According to r2SCAN, Ba2Pd6GaBi (C2/m, monoclinic) has a formation energy from the elements of -0.59 eV per atom. At the r2SCAN level, BaAlGe (0001) (P-6m2, hexagonal) (top layer a half-occupied layer of Ba, then AlGe) shows a work function φ of 2.05 eV. At the r²SCAN+rVV10 level, Tl2TeBr6 (P4/mnc, tetragonal) shows a mean net atomic charge of Tl from Bader analysis of 0.74 e, a mean net atomic charge of Te from Bader analysis of 1.42 e and a mean net atomic charge of Br from Bader analysis of -0.48 e. At the r2SCAN level, CaIrIn5 (P4/mmm, tetragonal) shows an unscreened Drude plasma energy of 4.92 eV, a lowest of the three principal unscreened plasma energies of 4.80 eV, a lowest plasmon frequency of 12.20 eV, a −ε′/ε″ (633 nm) of 0.39, a solar absorptance of an opaque sample of 36 % and a T_vis of a 10 nm film of 20 %. At the r²SCAN + spin-orbit coupling level, aluminum oxychloride (AlOCl) (Pca21, orthorhombic) shows a VB spin splitting of 0.00 meV and a conduction-band spin splitting Δc of 0.00 meV. According to r2SCAN, sigma-Nb2Pt has a K0 of 226 GPa. According to r2SCAN, post-perovskite sodium zinc fluoride has a cell volume per atom of 11.3 Å3/atom. As measured, NaZnF3 (Pnma) has a volume of 11.72 Å³/atom (293 K, diffraction). At the G0W0@r²SCAN, plus r²SCAN's shift by spin-orbit coupling level, Rb2AgVS4 (Fddd, orthorhombic) (r2SCAN+rVV10 optimized structure) shows a theoretical minimum direct band gap of 2.89 eV. According to r²SCAN with HSE06 band edges, YCoO3 (Pnma) (remark: only lower bounds) has a p-type limit of EF − EV of 0.10 eV and an EC − EF at the n-type dopability limit of 0.44 eV. At the r2SCAN level, Cu2CdSnSeS3 (Cm) shows an effective electron mass along c* of 0.075 m0, an electron effective mass along a of 0.092 m0 and an electron effective mass me* along the b direction of 0.097 m0. At the LDA level, Zr2SnS5Se (P3m1, trigonal) (3 GPa) shows a theoretical band gap of 0.26 eV. At the r2SCAN level, Ti2InC MAX phase (under uniaxial strain of -1.5% in the [0001] direction) shows a lowest zone-center optical phonon frequency (negative if imaginary) of 70.33 cm^-1. According to r2SCAN, VCuGe2 (P4/nmm, tetragonal) has a plasma energy of 1.45 eV, a r.m.s. Fermi speed of 1.86 ×10⁵ m/s, a ρλ of 56.9 ×10⁻¹⁶ Ω m², an ωp,min of 1.39 eV, a largest principal plasma frequency of 1.55 eV and a ρ × λ (best axis) of 53.3 ×10⁻¹⁶ Ω m². According to r2SCAN, Ti4ZnSbN2 (P-6m2, hexagonal) has a R(450 nm) of 56 %, a R(550 nm) of 56 %, a R(633 nm) of 56 % and a R(650 nm) of 56 %. According to r²SCAN+rVV10, SiAlBOx glass (Si:Al:B = 81:13:6) (remark: a learned potential made the glass) has a specific heat capacity in the harmonic approximation at 100 K of 0.267 J/g·K, a specific heat capacity in the harmonic approximation at 150 K of 0.419 J/g·K, a specific heat capacity in the harmonic approximation at 200 K of 0.548 J/g·K, a specific heat capacity in the harmonic approximation at 250 K of 0.656 J/g·K, a specific heat capacity in the harmonic approximation at 300 K of 0.747 J/g·K and a specific heat capacity in the harmonic approximation at 400 K of 0.887 J/g·K. According to r2SCAN, Ni4Pt (I4/m, tetragonal) has an elastic stiffness constant C16 of -33.2 GPa. According to r2SCAN, SrCa4S5 (C2/m) has a root-mean-square displacement of Sr along one axis at 0 K of 0.041 Å, a root-mean-square displacement of Ca along one axis at 0 K of 0.051 Å and a root-mean-square displacement of S along one axis at 0 K of 0.052 Å. At the HISS level, In3Ga2P3As2 (Imm2, orthorhombic) (+2% biaxial strain in (001), no Poisson relaxation) shows a theoretical band gap of 1.39 eV. According to r2SCAN, AlNbReO6 (100) (Cmmm, orthorhombic) has an E_surf of 1.24 J m-2. According to optB88-vdW, Ge2STe (R3m, rhombohedral) (ε_biax = +0.75% in the (0001) plane) has a cell volume per atom of 25.8 Å3/atom. According to r2SCAN, SrZn4Ga3 (P4/mmm, tetragonal) has a K0 of 64 GPa. At the r2SCAN level, Hg2OsF8 (P-1, triclinic) shows a formation energy from the elements of -1.73 eV per atom. According to r²SCAN+rVV10, C4H12N6O3 (P-1) has a cell volume per atom of 8.5 Å3/atom. As measured, C4H12N6O3 (P-1) has a volume of 9.00 Å³/atom (184 K, diffraction). At the PBEsol level, MgSeF (C2/m, monoclinic) shows a lowest zone-center optical phonon frequency (negative if imaginary) of 84.85 cm^-1.